Simulation summary

We ran r2SCAN on Ce2CdZnAs2O2 (P-4m2) and found that its magnetic moment is 0.25 μB per atom. When monoclinic BCo2Ga (C2/c) is calculated with r2SCAN (remark: the magnetic order is undecided), the magnetic moment is 0.00 μB per atom. We ran r2SCAN on tetragonal ordered ScIn0.5Al0.5 (I4/mmm) and found that its magnetic moment is 0.00 μB per atom. When 9R-BaRuO3 (R-3m) is calculated with optB86b-vdW (remark: in its own antiferromagnetic order), the magnetic moment is 0.00 μB per atom. In the lab, BaRuO3 (3C cubic perovskite, Pm-3m) shows a saturation moment per atom of 0.16 μB.